First-principles data

Task: estimate the DFT (PBEsol) result for Ge1 Mn1 Nd1 in P4/nmm, #129 (remark: not the ground state).
Answer: formation energy -0.43 eV per atom

Task: estimate the r2SCAN, with independent particles result for Ge4 Mn1 Ni15 in P4/mmm, #123.
Answer: film's extinction coefficient k at 193 nm 2.09 and film's refractive index n at 193 nm 1.59

Q: What does DFT (r2SCAN) give for Bi3 Gd1 O16 V4 in C222, #21?
A: The magnetisation is 0.24 T.

Q: What does r2SCAN+U and HSE06 give for chromium niobate in I4_1md, #109 (remark: signs depend on the cell's orientation)?
A: The piezoelectric stress coefficient (e15) is -1.42 C/m², the piezoelectric stress coefficient (e31) is 0.19 C/m² and the piezoelectric stress coefficient (e33) is -0.69 C/m².

Q: What does r2SCAN+rVV10 give for Ba1 Ca1 Te2 in P6_3/mmc, #194?
A: The gap slope with pressure is -56.6 meV/GPa, the calculated gap slope with log volume is 2.04 eV, the calculated least direct gap slope with log volume is 0.77 eV and the hydrostatic bulk modulus is 35.9 GPa.

Q: What does DFT (r2SCAN) give for calcium magnesium silicide in Pnma, #62 (at 300 K)?
A: The cubic forces at classical thermal displacements percent of harmonic is 17, the four phonon percent of heat carrying phonons scattering is 6 and the tunnelling percent of conductivity is 4.

Task: estimate the DFT (PBEsol) result for Cd2 Cl3 I3 in C2, #5 (remark: doubtful).
Answer: lattice constant a 12.62 Å and lattice constant c 10.22 Å

Q: What does DFT (r2SCAN) give for Au1 In2 Mg6 in P-62m, #189?
A: The electrons per atom (filled shells, Au 5d) is 9.8, the band centre from the Fermi level (filled shells, Au 5d) is -5.39 eV, the electrons per atom (filled shells, In 5s) is 1.6, the band centre from the Fermi level (filled shells, In 5s) is -5.62 eV, the electrons per atom (filled shells, In 5p) is 3.4 and the band centre from the Fermi level (filled shells, In 5p) is -2.53 eV.

Task: estimate the DFT (r2SCAN) result for KMgCl3 in Pm-3m.
Answer: formation energy -2.20 eV per atom

Task: estimate the hybrid DFT (HSE06) result for Cs1 O3 Rb1 Se1 in P-3m1, #164.
Answer: calculated band gap 5.56 eV

Q: What does r2SCAN+rVV10 give for Mn1 Se4 Sn3 in Cmmm, #65?
A: The field gradient Vzz (Mn) is 0.76 ×10²¹ V/m², the field gradient's asymmetry (Mn) is 0.73, the quadrupole coupling size (Mn) is 6.08 MHz and the highest NQR line (Mn) is 1.68 MHz.

Q: What does hybrid DFT (HSE06) give for a magnesium monovacancy (V_Mg) in Bi2 Mg4 O9 in P-3c1, #165 (site 4d at 1/3 2/3 0.31)?
A: The transition level above valence band (0/-2) is 1.55 eV and the transition level below conduction band (0/-2) is 1.30 eV.

Q: What does HSE06 + spin-orbit coupling give for the Ge–AlAs0.9375Sb0.0625 heterointerface grown on Ge(110) (remark: this method failed a lab check: barrier for electrons)?
A: The electron barrier from the first layer into the second is -0.033 eV.

Task: estimate the DFT (r2SCAN) result for B3 H12 Na1 Zn1 in P2_1/c, #14.
Answer: energy above hull 15 meV/atom, cohesive energy 3.07 eV/atom and density 1.36 g/cm³

Task: estimate the DFT (r2SCAN) result for Nb2 S1 Te2 in P2_1/m, #11.
Answer: field gradient Vzz (S) 1.84 ×10²¹ V/m², field gradient's asymmetry (S) 0.98, quadrupole coupling size (S) 3.09 MHz and highest NQR line (S) 1.77 MHz

Task: estimate the DFT (r2SCAN) result for a SrBr2·H2O(101) slab in Pnma, #62 (top layer H, then Br, O and H).
Answer: outer atoms move out from slab middle (H) 0.06 Å

Q: What does HSE06+D3(BJ) give for VW3Se7Te in P3m1?
A: The magnetic moment is 0.09 μB per atom.

Task: estimate the DFT (PBEsol) result for SrMg2P2O8 in P-3.
Answer: static dielectric constant 7.5

Q: What does DFT (r2SCAN) give for crystalline TiAlC2/amorphous Al2O3, interfacial oxygen 4.5 nm⁻² (remark: a learned potential made the glass; this method failed its lab check)?
A: The effective work function is 3.881 eV.

Task: estimate the r2SCAN+rVV10 result for a cubic SrO(100)/orthorhombic Sr3Sn2O7(100) junction.
Answer: work of separation 0.641 J/m², shortest distance across 2.50 Å and interface dipole -0.201 eV

Task: estimate the MACE-MPA-0 (machine-learned potential) result for As3 Bi1 Ga3 In1 in R3m, #160.
Answer: shear modulus (Hill average) 13.96 GPa, Young's modulus (Hill average) 37.74 GPa, elastic constant C11 60.09 GPa, elastic constant C12 27.78 GPa, elastic constant C13 32.30 GPa and elastic constant C33 81.49 GPa

Q: What does DFT (r2SCAN) give for Cu2 P1 Sn1 in Pmmn, #59?
A: The plasma frequency is 6.27 eV, the rms Fermi velocity is 7.62 ×10⁵ m/s, the resistivity times mean free path is 10.2 ×10⁻¹⁶ Ω m², the lowest plasma frequency is 5.73 eV, the highest plasma frequency is 6.54 eV and the resistivity times mean free path along best axis is 9.33 ×10⁻¹⁶ Ω m².

Task: estimate the hybrid DFT (HSE06) result for C6 Si3 Ta1 Zr2 in P3m1, #156 (remark: doubtful: it includes the strain energy of another functional's geometry).
Answer: formation energy -0.02 eV per atom

Task: estimate the DFT (r2SCAN) result for Al1 O4 Sr2 in I4/mmm, #139.
Answer: resistivity times mean free path along worst axis 70.6 ×10⁻¹⁶ Ω m² and spin polarisation of current -100 %

Task: estimate the DFT (PBEsol) result for C5 Mo2 Ta2 W1 in P3m1, #156.
Answer: phonon-limited resistivity at 300 K 33.9 μΩ cm

Task: estimate the DFT (r2SCAN) result for the 119Sn nuclear gamma resonance (NGR) spectrum of Ce6 Co1 Pu1 Sn2 in Fm-3m, #225.
Answer: isomer shift against CaSnO3 or SnO2 (Sn) 1.85 mm/s, quadrupole splitting (Sn) 0.00 mm/s, field gradient Vzz (Sn) 0.012 ×10²¹ V/m² and field gradient's asymmetry (Sn) 0.00

Q: What does r2SCAN+rVV10 give for yttrium fluoride in Pm-3m, #221?
A: The volume is 20.5 Å³ per atom.
In the lab, YF3 (Pnma) shows a volume of 11.96 Å³/atom (diffraction).

Q: What does r2SCAN+rVV10 give for Ca2 Se4 Si1 in Ama2, #40 (at 300 K)?
A: The lattice thermal conductivity within one 100 nm grain (a) is 0.46 W/(m K), the lattice thermal conductivity within one 100 nm grain (b) is 0.49 W/(m K) and the lattice thermal conductivity within one 100 nm grain (c) is 0.55 W/(m K).

Task: estimate the r2SCAN+D3 result for FeSi2 in Cmce.
Answer: longitudinal speed of sound 8.90 km/s, transverse speed of sound 5.45 km/s and Debye temperature 781 K
In experiments on FeSi2 (Cmce), the Debye temperature is 630 K (0 K, calorimetric, heat capacity).

Q: What does DFT (r2SCAN) give for C2 Fe1 La1 Mn1 in I-4m2, #119?
A: The magnetisation is 0.50 T and the spin polarisation at Fermi level is -14 %.

Task: estimate the DFT (r2SCAN) result for zinc tin phosphide in P-4m2, #115.
Answer: field gradient Vzz (P) -6.96 ×10²¹ V/m² and field gradient's asymmetry (P) 0.63

Q: What does hybrid DFT (HSE06) give for C10H10Cl4N6Zn in Cmc2_1, #36?
A: The calculated least direct gap is 4.32 eV and the calculated band gap with spin-orbit coupling is 4.28 eV.